Laboratory data

Pr3Rh4Sn13 (Pm-3n, 40 atoms per cell) by measurement -> unit cell volume 912.1 Å³
CaNi5 (D2d, P6/mmm, 6 atoms per cell) by measurement -> unit cell volume 83.61 Å³
KMnPO3F3 (P21/c, Z = 4, 120 K, diffraction) by measurement -> unit cell volume 472.3 Å³
Fe2MnAl (L21, Fm-3m, Z = 4, 298 K) by measurement -> unit cell volume 196.7 Å³
Yb7InCo4Ge12 (P4/m, Z = 1, 293 K, diffraction) by measurement -> unit cell volume 439.9 Å³
EuZn2Si2 (I4/mmm, Z = 2, single crystal, single-crystal X-ray diffraction) by measurement -> unit cell volume 188.7 Å³
KBH4 (P42/nmc, Z = 2, diffraction) by measurement -> unit cell volume 144.1 Å³
UNi2 (P63/mmc, 12 atoms per cell, diffraction) by measurement -> unit cell volume 176.2 Å³
Ga9Ir2 (Pc, 22 atoms per cell, diffraction) by measurement -> unit cell volume 362.5 Å³
NaTaO3 (Pna21, 20 atoms per cell, diffraction) by measurement -> unit cell volume 234.8 Å³
VB2 (C32, P6/mmm, 3 atoms per cell, V-rich) by measurement -> unit cell volume 23.79 Å³
HfMo2 (C15 Cu2Mg type, Fd-3m, Z = 8) by measurement -> unit cell volume 432.1 Å³
Na (bcc (A2), Im-3m, 2 atoms per cell, 293 K) by measurement -> unit cell volume 78.18 Å³
Ce2Ni2Mg (P4/mbm, Z = 2, X-ray diffraction) by measurement -> unit cell volume 217.4 Å³
Cs5GeAs3 (Pnma, 36 atoms per cell, diffraction) by measurement -> unit cell volume 1410 Å³
Co2VAl (L2_1, Fm-3m, Z = 4) by measurement -> unit cell volume 192.3 Å³
Ba2YC2O6F3 (Pbcn, 56 atoms per cell, diffraction) by measurement -> unit cell volume 776.6 Å³
H16C12N4Cl2O5 (P-1, 78 atoms per cell, 180 K, diffraction) by measurement -> unit cell volume 773.7 Å³
Rb2Cd2S3O12 (P213, Z = 4, 293 K, diffraction) by measurement -> unit cell volume 1122 Å³
SmSi2Ni2 (I4/mmm, Z = 2, diffraction) by measurement -> unit cell volume 153 Å³
KFe3(SO4)2(OH)6 (jarosite, R-3m, hexagonal axes, Z = 3, synthesized at 95 C, contains excess hydronium) by measurement -> unit cell volume 788.7 Å³
TbAs (Fm-3m, Z = 4, diffraction) by measurement -> unit cell volume 197.5 Å³
Pu3Ga (Pm-3m, Z = 1) by measurement -> unit cell volume 91.55 Å³
TiGeRu2 (Fm-3m, Z = 4, polycrystal, 300 K, powder X-ray diffraction) by measurement -> unit cell volume 219.7 Å³
C10H7FN2O2 (P21, 44 atoms per cell, 293 K, diffraction) by measurement -> unit cell volume 451.4 Å³
SnTe (cubic, Fm-3m, Z = 4) by measurement -> unit cell volume 249.8 Å³
BH2C2NClF3 (P-1, Z = 4, 173 K, diffraction) by measurement -> unit cell volume 519.2 Å³
PdAs2 (Pa-3, Z = 4) by measurement -> unit cell volume 214.4 Å³
CeCu2Ge2 (CeAl2Ga2 type, I4/mmm, Z = 2) by measurement -> unit cell volume 177.7 Å³
C6ON2S4F (Cmc21, 56 atoms per cell, 293 K, diffraction) by measurement -> unit cell volume 794.4 Å³
Zr2P2O9 (Cmce, Z = 4, diffraction) by measurement -> unit cell volume 679.2 Å³
MnAlF5 (Ama2, 28 atoms per cell, diffraction) by measurement -> unit cell volume 336.4 Å³